Calculated properties

Task: estimate the r2SCAN+rVV10 result for Sr2CoN [P4/mmm, #123].
Answer: compression modulus 56 GPa

Task: estimate the DFT (PBEsol) result for SrAg4Ge3 [P4/mmm, #123].
Answer: compression modulus 78 GPa

Q: What does DFT (r2SCAN) give for Ti5GaSi2 [I4/mcm, #140]?
A: The compression modulus is 130 GPa.

Q: What does DFT (r2SCAN) give for BaBe2Si2O7 [Pmn21, #31]?
A: The compression modulus is 93 GPa.

Q: What does DFT (r2SCAN) give for RhHg2 [P4/mmm, #123]?
A: The compression modulus is 106 GPa.

Q: What does PET-OMat, Reuss's bound at 300 K, on a structure that the potential relaxed and DFT didn't give for huanzalaite (MgWO4)?
A: The compression modulus is 126 GPa.
In the lab, it shows a bulk modulus of 160 GPa (wolframite, powder, high-pressure x-ray diffraction).

Q: What does DFT (r2SCAN) give for Sr5Ge3 [I4/mcm, #140]?
A: The compression modulus is 32 GPa.

Q: What does DFT (r2SCAN) give for VMnFe [P3m1, #156]?
A: The compression modulus is 117 GPa.

Task: estimate the DFT (r2SCAN) result for Sr4Mg3F14 [P-62m, #189].
Answer: compression modulus 79 GPa

Task: estimate the r2SCAN+rVV10 result for NaBiGeTe3 [P3m1, #156].
Answer: compression modulus 36 GPa

Q: What does MACE-MPA-0+D3(BJ) (machine-learned potential) give for MgCdZnS3 [P1, #1]?
A: The compression modulus is 66 GPa.

Q: What does DFT (r2SCAN) give for LaNb2O6Cl [Pnma, #62]?
A: The compression modulus is 113 GPa.

Q: What does DFT (PBEsol) give for HfNb5 [C2/m, #12]?
A: The compression modulus is 165 GPa.

Q: What does r2SCAN+U give for CuGeO3 [Pnma, #62]?
A: The compression modulus is 141 GPa.
When CuGeO3 (Pmma) is measured, the bulk modulus is 40 GPa.

Task: estimate the PET-OMAD-S (machine-learned potential) result for Pd5Ga [Pmmn, #59].
Answer: compression modulus 178 GPa

Q: What does DFT (r2SCAN) give for RuRh4 [R-3m, #166]?
A: The compression modulus is 293 GPa.

Q: What does DFT (r2SCAN) give for V2GaSn2 [Cmce]?
A: The compression modulus is 101 GPa.

Task: estimate the r2SCAN+U+rVV10 result for GdCuO3 [R-3c, #167].
Answer: compression modulus 192 GPa

Q: What does DFT (r2SCAN) give for LuAgPb [P-62m]?
A: The compression modulus is 77 GPa.

Q: What does DFT (r2SCAN) give for MgZrIn [Amm2, #38]?
A: The compression modulus is 78 GPa.

Q: What does DFT (r2SCAN) give for Ba4YCuW2O12 [P4/mmm]?
A: The compression modulus is 130 GPa.

Task: estimate the r2SCAN+U result for Ta2V4O9 [C2/c, #15].
Answer: compression modulus 168 GPa

Q: What does MACE-MPA-0 (machine-learned potential) give for KAgZn3O4 [Cm, #8]?
A: The compression modulus is 74 GPa.

Task: estimate the DFT (PBEsol) result for SrPd2P4 [I4/mmm, #139].
Answer: compression modulus 105 GPa

Task: estimate the DFT (PBEsol) result for Mg2CdZn3O6 [P3m1, #156].
Answer: compression modulus 168 GPa

Task: estimate the SevenNet-0 (machine-learned potential) result for Ta2Ru4CuNi [P4/mmm].
Answer: compression modulus 245 GPa

Task: estimate the DFT (r2SCAN) result for Zr4PSe5 [C2/m].
Answer: compression modulus 68 GPa

Task: estimate the DFT (r2SCAN) result for BaSr3Zr4O12 [Pm].
Answer: compression modulus 158 GPa

Q: What does DFT (r2SCAN) give for La4ScMg5 [P4/mmm, #123]?
A: The compression modulus is 36 GPa.

Task: estimate the DFT (r2SCAN) result for CaEr3Co7Si7 [P4/nmm, #129].
Answer: compression modulus 98 GPa

Task: estimate the DFT (r2SCAN) result for HfGe2 [P6222, #180].
Answer: compression modulus 126 GPa

Task: estimate the MACE-MPA-0 (machine-learned potential) result for Ti2Ni3 [Cmcm, #63].
Answer: compression modulus 128 GPa